First-principles data

Calculations on rhombohedral magnesium iridium germanide (Mg2Ir3Ge2) [R-3m] with DFT-r2SCAN yield a stiffness coefficient c11 of 282 GPa, a stiffness coefficient c12 of 164 GPa, a stiffness coefficient c13 of 85.8 GPa, a stiffness coefficient c33 of 198 GPa, a stiffness coefficient c44 of 67.4 GPa and a stiffness coefficient c14 of 31.4 GPa.
Calculations on tetragonal yttrium zirconium phosphide (YZrP) [I4/mmm] with DFT-r2SCAN yield a bare conduction-electron plasma energy Ep of 3.72 eV, a lowest unscreened intraband plasma energy over electric-field directions of 2.46 eV, a lowest-energy plasmon of 16.66 eV, a total solar absorptance of an opaque surface of 46 %, a T_vis of a 10 nm film of 32 % and a bandwidth of hyperbolic dispersion of 0.00 eV.
Calculations on cubic cobalt ruthenium phosphide (CoRuP) [F-43m] with DFT-r2SCAN yield a Re εr at 633 nm wavelength of -4.0 and a dielectric loss factor ε″ at 633 nm wavelength of 16.
Calculations on β-Y5Mg24 with DFT-r2SCAN yield a stiffness coefficient c11 of 84.5 GPa, a stiffness coefficient c12 of 20.0 GPa and a stiffness coefficient c44 of 17.6 GPa.
With AM05, we obtain for the (100) surface plane of tetragonal lanthanum rhodium palladium silicide (LaRhPdSi2) [I-4m2] (thickness t = 4.1 Å) a density of states within about 0.2 eV of the Fermi energy of 0.864 states/eV per atom.
Calculations on a random alloy of Co2Mn0.25Ta0.75Al [Fm-3m] with DFT-r2SCAN yield a mixing energy of -6.0 meV atom⁻¹, a ΔH_mix/[x(1 − x)] of -0.128 eV per shared site, a net magnetic spin moment μ_spin of 0.62 Bohr magnetons per atom, a crystal density of 9.67 g/cm³ and a relative excess volume V^E/V_Vegard of 0.6 %.
With r²SCAN+rVV10, we obtain for a film of SiO2 (110) (I-42d) on LaNbO4 (110) a shortest nearest-neighbor distance across the interface of 1.64 Å.
With DFT-r2SCAN, we obtain for an electron trapped by its own lattice distortion in rhombohedral Au3SbS3 [R3c] (remark: no self-trapped carrier was found) a trapping energy of 0.00 eV.
With r²SCAN+rVV10, we obtain for monoclinic AsP3 [Cm] a main component Vzz of the EFG tensor at As of -14.1 ×10²¹ V/m², a ηQ(As) of 0.21, a size of the As NMR quadrupolar coupling CQ of 106 MHz and a highest-frequency As NQR line of 53.5 MHz.
Calculations on Sc2Ni2Zn [C2/c] with DFT-r2SCAN yield a bulk modulus B0 of 111 GPa.
Calculations on K2AgCdCl5 [Cmc21] with r²SCAN+rVV10 yield a cell volume per atom of 25 A^3/atom.
Calculations on monoclinic CeBr2Cl6 [C2/c] with r²SCAN+rVV10 yield a hull distance of 65 meV atom⁻¹, an atomization energy per atom of 2.96 eV per atom and a crystal density of 3.00 g/cm³.
With r²SCAN+rVV10 with HSE06 band edges, we obtain for the point defect Tm_W in 2H-WTe2 [P6_3/mmc] (remark: further charges may be stable) a number of unpaired electrons outside 4f shells in charge state +1 of 0.00, a number of unpaired electrons outside 4f shells in charge state 0 of 1 and a number of unpaired electrons outside 4f shells in charge state -1 of 2.
Calculations on monoclinic lanthanum gallium selenide (LaGaSe2) [Pm] with r²SCAN+rVV10 yield a hole effective mass at 20° from the normal to the bc plane of 0.28 m_e, a hole effective mass along [010] of 0.48 m_e and a hole mass along an axis tilted 8° from [10−1] of 0.66 m_e.
Calculations on conduction electrons in monoclinic Sb2Te5 [C2/m] with HSE06+SOC yield a peak relaxation-time-normalized power factor at room temperature of 8.8 ×10¹⁰ W/(m K² s).
Calculations on rhombohedral intermetallic Ta3Nb4Co6 [R-3m] with DFT-r2SCAN yield a total magnetic moment per atom of 0.0 Bohr magnetons per atom.
With DFT (LDA), we obtain for tetragonal palladium platinum germanide (PdPtGe) [P4/nmm] (constrained to the PdNiGe lattice) a density of states within about 0.2 eV of the Fermi energy of 0.134 states/eV per atom.
With HISS, we obtain for tetragonal Ag2HgSiSe4 [I-42m] (strained +4.5% in shear between [110] and [001]) a calculated smallest valence-to-conduction band gap at the same k-point of 1.448 eV, a ΔE vs. the undeformed cell of 3.461 meV atom⁻¹ and a shear stress component of 0.957 GPa.
With r²SCAN+rVV10, we obtain for triclinic titanium telluride (Ti2Te3) [P-1] a DOS at the Fermi level (SOC included) of 0.34 per eV per atom.
With DFT-PBEsol, we obtain for M-type LuTaO4 [C2/c] a lowest zone-center optical phonon frequency (negative if imaginary) of 102.5 cm-1, an average high-frequency dielectric constant of 4.822 and a static refractive index n(0) averaged over directions of 2.196. Experimentally, LuTaO4 (M'-type fergusonite, P2/a, P2/c) has an electronic permittivity of 4.18 (ceramic, 300 K, infrared reflectivity fit).
With DFT-PBEsol, we obtain for rhombohedral intermetallic TiNbMo3 [R3m] a lowest zone-center optical phonon frequency (negative if imaginary) of 189.3 cm-1, a basal-plane ρe-ph at room temperature of 10.46 μΩ cm, a 300 K lattice-scattering resistivity along c of 11.16 μΩ cm, an electron-phonon coupling constant λ of 0.328 and a mean free path of electrons at room temperature of 8.690 nm.
Calculations on rhombohedral intermetallic In3Sn2 [R-3m] with DFT-r2SCAN yield a DOS at EF of 0.49 per eV per atom.
Calculations on monoclinic scandium gold silicide (Sc3Au4Si2) [C2/m] with DFT-r2SCAN yield a DOS at the Fermi level (SOC included) of 0.38 per eV per atom.
With DFT-HSE06, we obtain for Sr2InGe [P21/m] a calculated VBM–CBM gap of 0.0 eV.
Calculations on rhombohedral CaGe(BO3)2 [R-3] with DFT-r2SCAN yield a crystal density of 3.82 g/cm³, a formation energy with respect to competing phases of 6 meV atom⁻¹ and an atomization energy per atom of 6.14 eV per atom.
With DFT-r2SCAN, we obtain for tetragonal barium hafnium nitride (BaHfN2) [P4/nmm] (temperature: 600 K) a cubic force at classical thermal amplitudes (% of harmonic) of 20, a 4ph percentage of the scattering rate of heat-carrying modes of 18 and a tunnelling contribution as a percentage of thermal conductivity of 9.
Calculations on simple cubic Sb with r²SCAN+rVV10 yield a bulk modulus B0 of 63 GPa. As measured, Sb (rhombohedral, R-3m) has a bulk modulus of 38.2 GPa.
With r²SCAN+U and HSE06, we obtain for rhombohedral strontium manganese oxide (Sr3Mn2O6) [R-3c] an optical permittivity ε_opt of 4.20, a phonon contribution to the static permittivity of 9.52, a refractive index n of 2.05, a Δn of 0.152, a sub-gap reflectivity R of 0.118 and a clamped-ion polarisability of 18.0 Å³ per formula unit.
With HSE06+SOC, we obtain for trirutile-type Bi2MgO6 an electrical conductivity per relaxation time σ/τ of the undoped material at 600 K of 0.00012 ×10¹⁸ per Ω m s and an electrical conductivity per relaxation time σ/τ of the undoped material at 900 K of 0.0078 ×10¹⁸ per Ω m s.
With r²SCAN+U and HSE06, we obtain for triclinic vanadium sulfide (V9S8) [P1] (remark: signs depend on the cell's orientation) a piezoelectric stress coefficient e11 of 0.43 C/m², a piezoelectric stress coefficient e12 of -0.01 C/m², a piezoelectric stress coefficient e13 of -0.04 C/m², a piezoelectric stress coefficient e14 of 0.24 C/m², a piezoelectric stress coefficient e15 of -0.59 C/m² and a piezoelectric stress coefficient e16 of -0.17 C/m².
With DFT-r2SCAN, we obtain for tetragonal intermetallic ScRh2Al [P4/mmm] a Re εr at 633 nm wavelength of 1.3 and a dielectric loss factor ε″ at 633 nm wavelength of 18.
Calculations on NiAs-type MoN [P63/mmc] with DFT-r2SCAN yield a shear modulus μ of 236 GPa, a Young's modulus of elasticity of 585 GPa, a lateral contraction ratio ν of 0.24, a crystal density of 9.17 g/cm³, a modulus of hydrostatic compression of 369 GPa and a universal elastic anisotropy (AU) of 0.17. In the lab, MoN (P63mc) shows a shear modulus of 190 GPa (ultrasonic sound velocities). In the lab, MoN (hexagonal delta, P63mc) shows a bulk modulus of 335 GPa (powder, synchrotron XRD in diamond-anvil cell). In the lab, MoN (phase not stated) shows a density of 9180 kg/m³.